DFT results

cubic Al3 C1 Ta3 in Fd-3m by DFT (r2SCAN) -> maximum phonon frequency 649 cm^-1, phonon band centre 281 cm^-1, first-moment Debye temperature 539 K, max. phononic bandgap width 109 cm^-1, ZPE 52.3 meV atom⁻¹, mass-specific isochoric heat capacity at 298 K 0.229 J g⁻¹ K⁻¹
mullite-type BiMn$_2$O$_5$ by r2SCAN+U -> maximum phonon frequency 683 cm^-1, phonon band centre 358 cm^-1, first-moment Debye temperature 687 K, max. phononic bandgap width 0 cm^-1, ZPE 66.6 meV atom⁻¹, mass-specific isochoric heat capacity at 298 K 0.382 J g⁻¹ K⁻¹
orthorhombic La2 S1 Te2 in Cmc2$_1$ by r2SCAN+rVV10 -> maximum phonon frequency 291 cm^-1, frequency of the uppermost LO branch as q → 0 291 cm^-1, phonon band centre 123 cm^-1, first-moment Debye temperature 236 K, max. phononic bandgap width 51 cm^-1, ZPE 22.9 meV atom⁻¹
Ca2PdF6 in Cmce by DFT (r2SCAN) -> maximum phonon frequency 576 cm^-1, frequency of the uppermost LO branch as q → 0 576 cm^-1, phonon band centre 263 cm^-1, first-moment Debye temperature 504 K, max. phononic bandgap width 47 cm^-1, ZPE 48.9 meV atom⁻¹
tetragonal O4 Sn1 Sr2 in P4$_2$/ncm by DFT (r2SCAN) -> maximum phonon frequency 762 cm^-1, phonon band centre 286 cm^-1, first-moment Debye temperature 549 K, max. phononic bandgap width 65 cm^-1, ZPE 53.2 meV atom⁻¹, mass-specific isochoric heat capacity at 298 K 0.405 J g⁻¹ K⁻¹
ZnAu2SiTe4 in I-42m by r2SCAN+rVV10 (remark: has imaginary modes; may be too low, without LO-TO splitting) -> maximum phonon frequency 336 cm^-1
orthorhombic P1 Rb3 S4 in Pnma by r2SCAN+rVV10 -> maximum phonon frequency 571 cm^-1, frequency of the uppermost LO branch as q → 0 571 cm^-1, phonon band centre 189 cm^-1, first-moment Debye temperature 362 K, max. phononic bandgap width 145 cm^-1, ZPE 35.1 meV atom⁻¹
NaY3SiS7 in P63 by DFT (r2SCAN) -> maximum phonon frequency 567 cm^-1, frequency of the uppermost LO branch as q → 0 567 cm^-1, phonon band centre 230 cm^-1, first-moment Debye temperature 440 K, max. phononic bandgap width 95 cm^-1, ZPE 42.7 meV atom⁻¹
FeSn2 in I4/mcm by DFT (r2SCAN) -> maximum phonon frequency 204 cm^-1, phonon band centre 133 cm^-1, first-moment Debye temperature 255 K, max. phononic bandgap width 0 cm^-1, ZPE 24.7 meV atom⁻¹, mass-specific isochoric heat capacity at 298 K 0.246 J g⁻¹ K⁻¹
tetragonal Ba1 Mn2 Sb2 in I4/mmm by r2SCAN+rVV10 -> maximum phonon frequency 214 cm^-1, frequency of the uppermost LO branch as q → 0 212 cm^-1, phonon band centre 120 cm^-1, first-moment Debye temperature 231 K, max. phononic bandgap width 13 cm^-1, ZPE 22.4 meV atom⁻¹; vs expt.: Debye temperature = 207 K (tetragonal ThCr2Si2-type, calorimetric, PPMS calorimetry)
cubic Cr4 Ga1 Mn1 S8 in F-43m by DFT (r2SCAN) -> maximum phonon frequency 385 cm^-1, phonon band centre 239 cm^-1, first-moment Debye temperature 458 K, max. phononic bandgap width 11 cm^-1, ZPE 44.4 meV atom⁻¹, mass-specific isochoric heat capacity at 298 K 0.526 J g⁻¹ K⁻¹
cubic Cs1 F7 W1 in Pa-3 by DFT (r2SCAN) -> maximum phonon frequency 698 cm^-1, phonon band centre 293 cm^-1, first-moment Debye temperature 561 K, max. phononic bandgap width 170 cm^-1, ZPE 54.4 meV atom⁻¹, mass-specific isochoric heat capacity at 298 K 0.403 J g⁻¹ K⁻¹